A sheet of WS2 [P63/mmc] (2 layers) was studied in r²SCAN+rVV10, where its cleavage energy equals 0.39 J/m2.
LiCuIn2S4 (lithium copper indium sulfide) [I-4, tetragonal] was studied in r²SCAN, at 300 K with vibrations, where its V(300 K) from r2SCAN with phonon contributions equals 22.18 Å^3/atom.
Within r²SCAN+rVV10, BaPb4S5 (barium lead sulfide) [R-3m, rhombohedral] is found to have a density of 6.81 g/cc and a cohesive energy (E_coh) of 4.01 eV/atom.
BaCu2Si (barium copper silicide) [P6_3/mmc, hexagonal] was studied in r²SCAN+rVV10, for the best-conducting or the mean polarisation (remark: above a zero of ε1 at 3.18 eV that is too damped to count), where its energy ħω_pl of the lowest plasma resonance (highest-conductivity or mean polarisation) equals 11.03 eV.
Within SCAN, Pb2Si (lead silicide) [Fm-3m, cubic] is found to have a N(E) within ~0.2 eV of EF of 0.467 states/eV per atom and a Fermi-surface average of vF of 8.034 10⁵ m/s.
B2 MgAg [Pm-3m, cubic] was studied in PBE+D3(BJ), where its N(E) within ~0.2 eV of EF equals 0.277 states/eV per atom, its Fermi-surface average of vF equals 12.77 10⁵ m/s, its isotropically averaged Drude plasma energy equals 8.574 eV and its direction-averaged resistivity scaling figure of merit (ρ0λ) equals 9.004 10⁻¹⁶ Ω m².
The (001) surface of rocksalt AgCl [Fm-3m, cubic] (thickness t = 16.3 Å) was studied in DFT-LDA, where its valence band maximum below the vacuum level equals 5.62 eV. Experimentally, AgCl (Fm-3m) has a surface ionisation energy of 6 eV (photoemission threshold).
TaNbN2 [P-3m1] was studied in AM05 (remark: doubtful: it includes the strain energy of another functional's geometry), where its formation enthalpy equals -1.21 eV/atom.
double perovskite Cs2NaYCl6 was studied in TASK, where its effective mass of electrons equals 1.92 m_0.
Within HSE06 hybrid DFT, TlAlF4 (thallium aluminum fluoride) [C2/c, monoclinic] is found to have an ε_inf of 2.61, a frequency of the lowest-lying optic mode at the zone centre of 15 1/cm and a frequency of the highest optical mode at the Γ point (LO–TO splitting included) of 763 1/cm.
GaAl2N3 [P3m1] (-1% biaxial strain in the (0001) plane) was studied in rSCAN, where its strain energy Es equals 3.510 meV/atom and its ⟨σ∥⟩ (tension positive) equals -5.187 GPa.
Within r2SCAN meta-GGA, Li2TiWO6 (lithium titanium tungsten oxide) [Pnn2, orthorhombic] is found to have a total magnetic moment per atom of 0.00 Bohr magnetons per atom.
Within rev-vdW-DF2, PtGa2Cl6 [Fm-3m] is found to have a volume per atom of 24.3 Å^3/atom.
Sc_Zr in C15 ZrNi2 (with 25% scandium) was studied in GGA-PBEsol, where its N(E) within ~0.4 eV of EF equals 0.907 states/eV per atom.
Li2TcI6 (lithium technetium iodide) [C2/m, monoclinic] was studied in r²SCAN+rVV10, where its maximum atomic magnetic moment μ_max equals 2.06 μ_B, its saturation magnetization equals 0.00 T, its abs((N_↑ − N_↓)/(N_↑ + N_↓)) at EF equals 0.0 % and its energy change from FM to the most stable non-FM ordering equals -7 meV per magnetic atom.
Within GGA-PBE, ordered Cs0.5Li0.5F [P4/mmm, tetragonal] is found to have a calculated electronic band gap of 3.89 eV.
BaHgSe2 [Cmc21] was studied in HSE06 hybrid DFT, where its calculated electronic band gap equals 1.61 eV. In experiments on BaHgSe2 (Pmc21), the band gap is 1.56 eV (optical diffuse reflectance spectroscopy).
Within r2SCAN meta-GGA, SeS [C2] is found to have a density of 3.26 g/cc, a formation energy ΔEcp relative to the most competing phases of 27 meV/atom and a cohesive energy (E_coh) of 2.71 eV/atom. Experiment gives SeS (phase not stated) a density of 3.29 g/cm³.
Zr2Hg [I4/mmm] was studied in GGA-PBEsol, where its total magnetic moment per atom equals 0.00 Bohr magnetons per atom.
KAgF3 (potassium silver fluoride) [I4/mcm, tetragonal] was studied in r2SCAN meta-GGA, where its calculated electronic band gap equals 0.00 eV.
Within GGA-PBE, SrTc2O8 [I-4] is found to have a total magnetic moment per atom of 0.00 Bohr magnetons per atom.
ordered InTeBr0.5Cl0.5 [Pm, monoclinic] was studied in optB86b-vdW, where its calculated electronic band gap equals 1.30 eV.
Ca2AlSbO6 [R3, rhombohedral] was studied in r2SCAN meta-GGA, where its density equals 4.43 g/cc, its formation energy ΔEcp relative to the most competing phases equals 42 meV/atom and its cohesive energy (E_coh) equals 5.49 eV/atom.
La2VRu3Si4 (lanthanum vanadium ruthenium silicide) [C222, orthorhombic] was studied in a learned potential, Reuss's bound at 300 K, on a structure that the potential relaxed and DFT didn't, where its MLIP-predicted bulk modulus (Reuss average) at 300 K equals 125.5 GPa.